Q: What does r2SCAN+rVV10 give for TlGdPo2 (space group R-3m)?
A: The maximum integrated spin magnetization within an atomic sphere is 7.06 μB.

Q: What does MACE-MPA-0 (machine-learned potential) give for NiCo3Mn4 (space group I4/mmm)?
A: The compression modulus is 172 GPa.

Task: estimate the r2SCAN meta-GGA result for Nb2BaNaO6 (space group P4/mmm).
Answer: width of the transparency window above the lowest plasmon 2.30 eV, width of the hyperbolic energy window 0.00 eV, metric chroma (C*) 25, CIE 1976 lightness (L*) 20, redness (a*) -1 and b* value -25

Q: What does r2SCAN meta-GGA give for AgCN (space group R3m)?
A: The ordinary refractive index is 1.767 and the n (E ∥ c) is 2.138.
As measured, it has a refractive index of 1.685 (at 589 nm, in the basal plane, 298 K) and a refractive index of 1.94 (at 589 nm, along c, 298 K).

Q: What does r2SCAN meta-GGA give for AlMn3Ti2 (space group P63/mmc)?
A: The maximum integrated spin magnetization within an atomic sphere is 2.86 μB.

Task: estimate the r2SCAN meta-GGA result for boron on the carbon site in ZnHgC4N4Se4 (space group I-4) (on 1 of 8 sublattice sites).
Answer: total spin moment m_s of the cell 1 μB and largest atomic spin magnetic moment 0.294 μB

Q: What does r2SCAN+rVV10 give for KNaZnTe2 (space group C2/c)?
A: The electron DOS effective mass is 0.27 mₑ, the effective conduction band density of states (300 K) is 3.5e+18 cm^-3, the energy separation between the two lowest conduction bands is 0.40 eV, the hole effective mass is 1.1 mₑ, the DOS effective mass m*_DOS (holes) is 1.1 mₑ and the valence-band effective DOS at 300 K is 2.8e+19 cm^-3.

Task: estimate the HSE06 hybrid DFT result for GaCuPd2 (space group P4/mmm) ((001) plane strained biaxially by -0.8%).
Answer: N(E) within ~0.2 eV of E_F 0.151 states/eV per atom, mean magnitude of the group velocity on the Fermi surface 7.097 10⁵ m/s, E_strain 1.120 meV atom⁻¹ and average of the two in-plane principal stresses (tension taken as positive) -1.551 GPa

Q: What does r2SCAN meta-GGA give for Ru2GaSr6O12 (space group C2/m) (for T = 600 K)?
A: The phonon frequency below which 50% of the heat is carried is 58 1/cm and the phonon frequency below which 90% of the heat is carried is 224 1/cm.

Q: What does r2SCAN+rVV10 give for Ga2Hg2IBr (space group Pmc21)?
A: The convex hull distance ΔE_hull is 123 meV atom⁻¹, the cohesive energy E_c is 1.96 eV per atom, the ρ is 6.84 g/cc and the formation enthalpy with spin-orbit coupling is -0.193 eV per atom.

Task: estimate the rVV10 result for cotunnite-type SnCl2 (space group Pnma).
Answer: volume per atom 26.4 A^3/atom
When it is measured, the volume is 26.49 Å³/atom (diffraction).

Q: What does r2SCAN meta-GGA give for Bi2W3O16Te2 (space group C2/c)?
A: The theoretical change in the smallest direct energy gap per unit volumetric strain is 1.66 eV and the K is 55.3 GPa.

Task: estimate the r2SCAN meta-GGA result for AuPd5Ti6 (space group Cmmm).
Answer: average Ti Bader charge 1.26 e, average Pd Bader charge -1.22 e and average Au Bader charge -1.47 e

Task: estimate the r2SCAN+rVV10 with HSE06 band edges result for Bi vacancy in BiIn2GaS6 (space group P21/m).
Answer: (+3/+2) level relative to the valence band maximum 0.23 eV, (+3/+2) level's depth below the conduction band minimum 2.48 eV, (+2/+1) level relative to the valence band maximum 0.39 eV, (+2/+1) level's depth below the conduction band minimum 2.33 eV, (+1/-1) level relative to the valence band maximum 1.43 eV and (+1/-1) level's depth below the conduction band minimum 1.29 eV

Task: estimate the r2SCAN meta-GGA result for melt-quenched amorphous (Al2O3)0.724(HfO2)0.276 (remark: a learned potential made the glass).
Answer: static dielectric constant ε_0 9.718

Q: What does phonons alone in r2SCAN, at 300 K give for Zr4AlN3 (space group P63/mmc) (spin-orbit: if heavy)?
A: The r2SCAN electron-phonon resistivity at 300 K, SOC-corrected where applicable is 63.54 uOhm cm and the electron λ_mfp (300 K, r2SCAN, any SOC correction applied) is 5.1 nm.

Task: estimate the r2SCAN meta-GGA result for GaBaN (20-1) (space group C2/m) (top layer Ga, then N and, on the other side, top layer Ba, then Ba).
Answer: avg. surface energy γ_s 0.89 J/m² and mean surface stress (f_xx + f_yy)/2 (tension positive) -0.1 N/m

Q: What does HSE06 hybrid DFT give for Hf3Mo (space group Immm)?
A: The formation energy from the elements is 0.01 eV per atom.

Q: What does r2SCAN meta-GGA give for Ga4Ni8HfMg3 (space group Pmmm)?
A: The magnetic moment is 0.00 μB/atom.

Q: What does r2SCAN meta-GGA give for Sn2CuPdLa (space group P21/m)?
A: The DOS(E_F) is 0.43 per eV per atom.

Task: estimate the r2SCAN meta-GGA result for Sc2Te3O9 (space group Pnma).
Answer: convex hull distance ΔE_hull 0.0 meV atom⁻¹, cohesive energy E_c 4.98 eV per atom, ρ 5.18 g/cc and formation enthalpy with spin-orbit coupling -2.080 eV per atom

Task: estimate the r2SCAN meta-GGA result for La2Rh6B (space group Fm-3m).
Answer: lightness in the CIE L*a*b* color space 77, CIELAB a* (+ red, − green) -9, b* 12 and metric chroma C*_ab 14

Q: What does r2SCAN meta-GGA give for PtHfSi2 (space group Cmcm)?
A: The DOS at E_F with SOC is 0.14 per eV per atom and the cohesive energy including spin-orbit coupling is 5.89 eV per atom.

Task: estimate the r2SCAN+rVV10 result for SrCs2H4 (space group I4/mmm).
Answer: avg. Bader vol. (Cs) 41.8 Å³, avg. Bader vol. (Sr) 20.0 Å³ and avg. Bader vol. (H) 18.3 Å³

Q: What does r2SCAN meta-GGA give for Ga2AgSr (space group Cmcm)?
A: The formation energy from the elements is -0.38 eV per atom.

Q: What does r2SCAN+rVV10 give for C5H7N3O2S (space group P21/c)?
A: The convex hull distance ΔE_hull is 177 meV atom⁻¹, the cohesive energy E_c is 4.64 eV per atom and the ρ is 1.63 g/cc.

Task: estimate the r2SCAN+U result for LiV3O6 (space group P1).
Answer: volume per atom 9.8 A^3/atom

Task: estimate the r2SCAN, with independent particles result for CdPt (space group P4/mmm).
Answer: extinction coefficient k of the film at 365 nm 2.36 and film RI at 365 nm 1.89

Q: What does r2SCAN+rVV10 with HSE06 band edges give for a film of TaAs2(20-1) on ferroelectric orthorhombic HfO2(100) (remark: this method failed a lab check: a barrier's change between two metals on one substrate)?
A: The electron barrier height is 1.81 eV and the hole barrier height is 4.23 eV.

Task: estimate the r2SCAN+rVV10 with HSE06 band edges result for Fm-3m Ag(111) on C2/c BiVO4(110) (remark: this method failed a lab check: a barrier's change between two metals on one substrate).
Answer: electron barrier height 0.642 eV and hole barrier height 2.50 eV

Task: estimate the r2SCAN+rVV10 result for NpAsTe (space group P21/m).
Answer: maximum integrated spin magnetization within an atomic sphere 3.68 μB

Task: estimate the r2SCAN+U+rVV10 result for Fe2RbBr6 (space group C2).
Answer: maximum integrated spin magnetization within an atomic sphere 3.86 μB and altermagnetic stabilisation energy, min E_other − min E_AM -1.3 meV per magnetic atom